r²SCAN run on NaFe4Al8 [I4/mmm] finished: density = 4.03 g/cm^3, crystal binding energy relative to isolated atoms = 3.92 eV per atom, density of states at the Fermi energy = 0.445 per eV per atom
rigid-ion Morse (force field) run on rutile GeO2, +2% biaxial strain parallel to (001) finished: energy relative to the unstrained structure = 10.82 meV/atom, mean in-plane normal stress in the tension-positive convention = 8.756 GPa
r²SCAN run on LuAu2Zn [R-3m] finished: bulk modulus B = 100 GPa
B3PW91 run on InAlP2 [P-4m2], +2.4% biaxial strain in the (100) plane finished: computed smallest direct gap = 2.509 eV; vs measured: In0.5Al0.5P (zincblende random alloy, F-43m): smallest direct gap = 2.6 eV (film, low-temperature optical absorption)